DFT results

Task: estimate the LDA result for Nb₂Ni₃S₈ [P-3m1, No. 164] (remark: not the ground state).
Answer: net moment 0.0 μB/atom

Q: What does HSE give for PtPdCo2Ni2 [Imm2]?
A: The net moment is 1.2 μB/atom.

Q: What does HSE03 give for CoCrLa₂O₆ [R-3, No. 148]?
A: The net moment is 0.7 μB/atom.

Task: estimate the HISS result for EuSn2 [P-3m1] (remark: doubtful: it relaxed to a cell whose proportions differ from the given one's by over 8%).
Answer: net moment 2.3 μB/atom

Task: estimate the r2SCAN+rVV10 result for InSiAs [Imm2, No. 44].
Answer: net moment 0.0 μB/atom

Task: estimate the r²SCAN result for ZrCaAs₂ [R-3m, No. 166].
Answer: net moment 0.0 μB/atom

Q: What does r2SCAN+U give for NpLi₇O₆ [R3, No. 146]?
A: The net moment is 0.1 μB/atom.

Task: estimate the r²SCAN result for Ag₂Ti₃ [I4/mmm, No. 139].
Answer: net moment 0.1 μB/atom

Q: What does r2SCAN+U give for yavapaiite (potassium iron(III) sulfate)?
A: The net moment is 0.0 μB/atom.

Q: What does r2SCAN+U give for NiCu₃Rb₂F₁₂ [C2, No. 5]?
A: The net moment is 0.0 μB/atom.

Q: What does r2SCAN+U give for strontium ferrate(IV) [C2/m, No. 12]?
A: The net moment is 0.1 μB/atom.
Experiment gives SrFeO3 (Pm-3m) a saturation moment per atom of 0.7 μB (in a saturating field, 4 K, pulsed-field magnetization along [111]).

Q: What does GGA-PBEsol give for the PdCo₃Fe₄ (100) surface [I4/mmm, No. 139] (thickness t = 7.7 Å) (remark: doubtful: the cells may differ in a second way, such as a distortion that only some of them made, so their differences needn't come from the stated change)?
A: The net moment is 2.0 μB/atom.

Q: What does r²SCAN give for LaFe4B4 [P42/n]?
A: The net moment is 0.0 μB/atom.

Q: What does r²SCAN give for SnCrNa₂I₆ [R3, No. 146]?
A: The net moment is 0.4 μB/atom.

Q: What does r²SCAN give for Pt₅IrFe₆ [Immm, No. 71]?
A: The net moment is 0.0 μB/atom.

Q: What does r2SCAN+U give for CoCuLaBaO₅ [P4mm, No. 99]?
A: The net moment is 0.0 μB/atom.

Q: What does r²SCAN give for Ir₂SrO₅ [P4₂/mnm, No. 136] (remark: the magnetic order is undecided)?
A: The net moment is 0.2 μB/atom.

Task: estimate the AM05 result for ZnCuTi₂ [Cmmm, No. 65].
Answer: net moment 0.1 μB/atom

Q: What does r²SCAN give for BeHg₂Te₃ [Imm2, No. 44]?
A: The net moment is 0.0 μB/atom.

Q: What does r²SCAN give for Rh₄Cu₃SrO₁₂ [Im-3, No. 204]?
A: The net moment is 0.1 μB/atom.

Q: What does r2SCAN+rVV10 give for rhombohedral cesium lead fluoride?
A: The net moment is 0.0 μB/atom.

Task: estimate the r²SCAN result for In₃CuLa₄ [P4/mmm, No. 123].
Answer: net moment 0.0 μB/atom

Q: What does r²SCAN give for vanadium monosulfide [Cmcm, No. 63]?
A: The net moment is 0.0 μB/atom.

Task: estimate the r2SCAN+U result for Fe₃TiP₆O₂₄ [R3, No. 146].
Answer: net moment 0.6 μB/atom

Task: estimate the PBEsol+SOC result for bismuth ferrite [P4mm, No. 99] ([110] axis strained uniaxially by +2.4%).
Answer: net moment 0.0 μB/atom
In the lab, BiFeO3 (perovskite) shows a saturation moment per atom of 0.01 μB (in a saturating field, 5 K, weak ferromagnetism of canted antiferromagnet, epitaxial film, SQUID magnetometry).

Task: estimate the r²SCAN result for Sr3MnRuO7 [Cmcm].
Answer: net moment 0.0 μB/atom

Q: What does r2SCAN+U+rVV10 give for serpentine Co₃Si₂O₉H₄ [P31m, No. 157]?
A: The net moment is 0.0 μB/atom.

Q: What does r2SCAN+rVV10 give for SnGa₂In₂Te₄ [C2, No. 5]?
A: The net moment is 0.0 μB/atom.

Task: estimate the r²SCAN result for NbTiPbBaO₆ [F-43m, No. 216].
Answer: net moment 0.0 μB/atom

Q: What does r²SCAN give for anti-Ruddlesden-Popper Ca₄Sb₂O [I4/mmm, No. 139]?
A: The net moment is 0.0 μB/atom.

Q: What does r²SCAN give for Ru₂Mg₂O₇ [I4₁22, No. 98]?
A: The net moment is 0.0 μB/atom.

Task: estimate the HSE result for monoclinic Ga2S3 [Cc].
Answer: net moment 0.0 μB/atom